Laboratory data

According to lab measurements, BaYCo4O7 (P63mc, 26 atoms per cell, diffraction) has a unit-cell volume of 351.9 Å³.
According to lab measurements, CaSO4 (γ (soluble anhydrite), hexagonal, P6222, Z = 3, may retain under 0.05 H2O) has a unit-cell volume of 265.2 Å³.
In the laboratory, AgCSO3F3 (R-3, hexagonal axes, 54 atoms per cell, 100 K, diffraction) shows a unit-cell volume of 798.1 Å³.
In the laboratory, Ni3Sn4 (C2/m, 14 atoms per cell, diffraction) shows a unit-cell volume of 250 Å³.
In the laboratory, HgIn2Te4 (defect stannite, I-42m, Z = 2) shows a unit-cell volume of 473.4 Å³.
According to lab measurements, CsBeAsO4 (Pna21, Z = 4, 293 K, diffraction) has a unit-cell volume of 425.7 Å³.
According to lab measurements, SnTa3 (A15, Pm-3n, 8 atoms per cell, low state of order) has a unit-cell volume of 146.9 Å³.
In the laboratory, CsPbCO3F (P-6m2, Z = 1, single crystal, 213 K, single-crystal X-ray diffraction) shows a unit-cell volume of 128.9 Å³.
According to lab measurements, La (β (A1, fcc), Fm-3m, 4 atoms per cell, high-temperature phase) has a unit-cell volume of 149.2 Å³.
In the laboratory, Li2Ce5Sn7 (P212121, Z = 4, 293 K, diffraction) shows a unit-cell volume of 1517 Å³.
In the laboratory, V3Si (cubic, Pm-3n, 8 atoms per cell) shows a unit-cell volume of 105.5 Å³.
According to lab measurements, Mn5Si3 (D8_8, P63/mcm, Z = 2) has a unit-cell volume of 197.9 Å³.
In the laboratory, TlSc3C (cubic antiperovskite, Pm-3m, 5 atoms per cell) shows a unit-cell volume of 92.16 Å³.
According to lab measurements, Mg3Ce (probably Fe3Al type (D0_3), Fm-3m, Z = 4, originally reported as B32 structure) has a unit-cell volume of 409.8 Å³.
In the laboratory, In (A6, I4/mmm, 2 atoms per cell, body-centred tetragonal cell) shows a unit-cell volume of 52.28 Å³.
In the laboratory, GeTe (NaCl type, Fm-3m, 8 atoms per cell, high-temperature cubic phase, above about 720 K) shows a unit-cell volume of 217 Å³.
In the laboratory, Li2AgSb (F-43m, 16 atoms per cell, diffraction) shows a unit-cell volume of 285.3 Å³.
According to lab measurements, YbGa (P4/mmm, Z = 1, diffraction) has a unit-cell volume of 45.95 Å³.
According to lab measurements, CeRhAl4Si2 (KCu4S3 type, P4/mmm, 8 atoms per cell) has a unit-cell volume of 142.6 Å³.
According to lab measurements, SrLiH3 (Pm-3m, 5 atoms per cell, 293 K, X-ray powder diffraction) has a unit-cell volume of 56.43 Å³.
In the laboratory, Ba6Ru2PtCl2O12 (P-3m1, 23 atoms per cell, diffraction) shows a unit-cell volume of 437.9 Å³.
In the laboratory, C10H8NO (P-1, 40 atoms per cell, 100 K, diffraction) shows a unit-cell volume of 388.4 Å³.
In the laboratory, EuAg4Sb2 (R-3m, hexagonal axes, Z = 3, 295 K, diffraction) shows a unit-cell volume of 477.1 Å³.
According to lab measurements, Tl8.0Sn2.0Te6 (alloy, tetragonal, I4/mcm, Z = 2) has a unit-cell volume of 1020 Å³.